Computed values

Q: What does r2SCAN give for CoPtCuGa (space group F-43m, no. 216)?
A: The unscreened plasma energy of free electrons is 5.49 eV, the lowest plasmon is 14.57 eV, the plasmonic quality −ε1/ε2 at 633 nm is 0.70, the sunlight absorbed by an opaque piece is 33 %, the daylight through a 10 nm film is 31 % and the mean interband ε2 from 800 to 2500 nm is 46.

When Ca3Ge2P4 (P21/c) is measured, the volume is 22.60 Å³/atom (diffraction).
Task: estimate the r²SCAN+rVV10 result for Ca3Ge2P4 (space group P2_1/c, no. 14).
Answer: volume 22.4 Å³ per atom

Q: What does HSE12 give for Pt2Si (space group I4/mmm) (remark: without LO-TO splitting)?
A: The highest zone-center phonon is 335 cm⁻¹.

Task: estimate the r2SCAN result for B2 RhZn.
Answer: interband ε2 (3 eV) 12 and interband ε2 (5 eV) 4.3

Task: estimate the PBEsol result for Ba6Se3TeS2 (space group C2/m, no. 12).
Answer: lowest optical phonon at the zone centre (negative if imaginary) 47.16 cm⁻¹

Q: What does PET-MAD-S 1.6 (machine-learned potential) give for Sc2MgZn (space group P4/mmm)?
A: The lowest optical phonon at the zone centre (negative if imaginary) is 138.0 cm⁻¹.

Q: What does r²SCAN+rVV10 give for C5H6ClN3 (space group P21/c)?
A: The electron density of states mass is 4.4 m_e, the effective density of conduction states at 300 K is 2.3e+20 per cm³, the distance to the next conduction band is 0.00 eV, the hole mass is 30 m_e, the hole density of states mass is 16 m_e and the effective density of valence states at 300 K is 1.7e+21 per cm³.

Task: estimate the MS-PBEl result for Ni2CuAl2 (space group P3m1).
Answer: volume 13.1 Å³ per atom

Task: estimate the r2SCAN result for MgIrSi2 (space group Cmcm, no. 63).
Answer: states at the Fermi level per eV per atom of its element (Ir 5d) 0.25 and states at the Fermi level per eV per atom of its element (Si 3p) 0.26

Task: estimate the rev-vdW-DF2 result for Hf2PtS6 (space group R-3) (on the lattice of Hf2PtSe6).
Answer: bulk modulus 14 GPa

Q: What does HSEsol give for Sr7Ga16PoTe16Se16 (space group P2, no. 3)?
A: The formation energy is -0.94 eV per atom.

Q: What does r2SCAN give for Lu3Ni2Ge3 (space group Cmcm, no. 63)?
A: The resistivity times mean free path along worst axis is 44.3 ×10⁻¹⁶ Ω m².

Q: What does r2SCAN give for ordered Ga0.8125Al0.1875 (space group P1, no. 1)?
A: The formation energy is 0.09 eV per atom.

Task: estimate the r²SCAN+rVV10 result for Sc4Co7Ge6 (space group Im-3m, no. 229).
Answer: shear modulus 105 GPa and Young's modulus 255 GPa

Task: estimate the r²SCAN on a learned potential's paths result for migration of the Ag vacancy in AgZn2GaSe4 (space group I-42m, no. 121) (ion charge: 1, path: the easiest).
Answer: migration barrier 1.43 eV

Q: What does r²SCAN+SOC give for holes in LaY2N3 (space group C2/m) (remark: The undoped crystal's own electrons and holes change the coefficient by 10 μV/K or more up to 10¹⁸ per cm³ at 600 K and up to 10¹⁹ at 900 K, and the second set's often at heavier doping and lower temperature too. Those values, of which some even have their sign reversed, hang on the gap, and on giving electrons and holes the same relaxation time. r2SCAN usually makes a gap too narrow. HSE06 gives these bands a gap of 1.04 eV)?
A: The highest power factor over relaxation time (300 K) is 34 ×10¹⁰ W/(m K² s), the highest power factor over relaxation time (600 K) is 90 ×10¹⁰ W/(m K² s) and the highest power factor over relaxation time (900 K) is 120 ×10¹⁰ W/(m K² s).